MnIn2Se3S in P1 | r2SCAN+rVV10 | formation enthalpy -0.8 eV atom⁻¹
tantalum dioxide in Pbca, orthorhombic | DFT-r2SCAN | formation enthalpy -2.8 eV atom⁻¹
Pt4PdBa2Sb3 in P-4m2, tetragonal | DFT-r2SCAN | formation enthalpy -0.8 eV atom⁻¹
PrNi in Cmcm | MS2 | formation enthalpy -0.2 eV atom⁻¹ [expt.: formation enthalpy -56.2 kJ/mol (by direct synthesis calorimetry)]
Pb4AuAgLa4 in Cm, monoclinic | DFT-r2SCAN (remark: doubtful: it includes the strain energy of another functional's geometry) | formation enthalpy -0.7 eV atom⁻¹
C16H20CaO12P2 in P-1 | r2SCAN+rVV10 | formation enthalpy -0.8 eV atom⁻¹
Zr2HfMn2S8 in C2/m, monoclinic | OFR2 (remark: doubtful: it includes the strain energy of another functional's geometry) | formation enthalpy -1.4 eV atom⁻¹
Hg3CdSnS5 in R3m, rhombohedral | DFT-HSE06 | formation enthalpy -0.3 eV atom⁻¹
CuTiHf in P4/nmm, tetragonal | DFT-r2SCAN | formation enthalpy -0.1 eV atom⁻¹
NbLuMg2O6 in R3, rhombohedral | DFT-PBEsol | formation enthalpy -3.0 eV atom⁻¹
InHg2AuS4 in Cm, monoclinic | vdW-DF3-opt2 (remark: doubtful: it includes the strain energy of another functional's geometry) | formation enthalpy -0.3 eV atom⁻¹
NiNb2Te5 in Cmcm, orthorhombic | r2SCAN+rVV10 | formation enthalpy -0.5 eV atom⁻¹
Co2PtNb4Se12 in C2/m | r2SCAN+rVV10 | formation enthalpy -0.8 eV atom⁻¹
HgMnIO6 in C2 | DFT-r2SCAN | formation enthalpy -0.8 eV atom⁻¹
C36H28Fe3N10S2 in P-1, triclinic | r2SCAN+rVV10 | formation enthalpy 0.1 eV atom⁻¹
CaTbPt6 in P4/mmm | DFT-r2SCAN | formation enthalpy -0.9 eV atom⁻¹
B2PN in I-42d | DFT-r2SCAN | formation enthalpy -0.5 eV atom⁻¹
V2Ta2BaO11 in R-3m, rhombohedral | DFT-r2SCAN | formation enthalpy -3.0 eV atom⁻¹
AlCrIr2 in I4/mmm, tetragonal | DFT-r2SCAN | formation enthalpy -0.6 eV atom⁻¹
NbRb3Te2Se2 in Fmm2, orthorhombic | r2SCAN+rVV10 | formation enthalpy -1.1 eV atom⁻¹
Ru3MoY2 in R-3m, rhombohedral | r2SCAN+rVV10 | formation enthalpy -0.3 eV atom⁻¹
Rb3KGe2As4 in Cm, monoclinic | PET-MAD-S 1.6 (machine-learned potential) | formation enthalpy -0.5 eV atom⁻¹
C14H12S6 in C2/c | r2SCAN+rVV10 | formation enthalpy 0.1 eV atom⁻¹
Al5Cu2Rh3 in R-3m, rhombohedral | DFT-r2SCAN | formation enthalpy -0.8 eV atom⁻¹
GaHg2CuSe4 in I-42m, tetragonal | PET-OMAD-S (machine-learned potential) | formation enthalpy -0.3 eV atom⁻¹
Ir3La3Si2 in Pnma, orthorhombic | DFT-r2SCAN | formation enthalpy -1.0 eV atom⁻¹
VPd2Zn in P4/mmm | r2SCAN-L | formation enthalpy -0.3 eV atom⁻¹
Ho2NdK3Te6 in C2/m, monoclinic | r2SCAN+rVV10 | formation enthalpy -1.7 eV atom⁻¹
PbSi4C5 in I-4m2, tetragonal | optB88-vdW (remark: doubtful: it includes the strain energy of another functional's geometry) | formation enthalpy 0.2 eV atom⁻¹
millerite (NiS) in R3m | r2SCAN+rVV10 | formation enthalpy -0.5 eV atom⁻¹ [expt.: formation enthalpy -0.425 eV/atom (millerite, 298.15 K)]
delafossite silver indium oxide | DFT-r2SCAN | formation enthalpy -1.2 eV atom⁻¹
ScSb2O4Cl in P4/mmm, tetragonal | DFT-PBEsol | formation enthalpy -2.1 eV atom⁻¹